DFT results

* Heusler InAg₂Li: r2SCAN permittivity at 633 nm (ε1) -13, permittivity at 633 nm (ε2) 2.3
* SnGeTa₂O₆ [No. 5]: MACE-MPA-0 (machine-learned potential) formation energy -2.25 eV per atom
* Mg₂CaNAs [No. 123]: mTASK hole mass (harmonic mean over directions) 0.282 m_e, median energy of the optical transitions 5.512 eV
* neon [No. 229]: evGW0@r2SCAN calculated smallest direct gap 20.55 eV [lab value: Ne (Fm-3m): band gap 21.7 eV (exciton series limit in absorption and reflection)]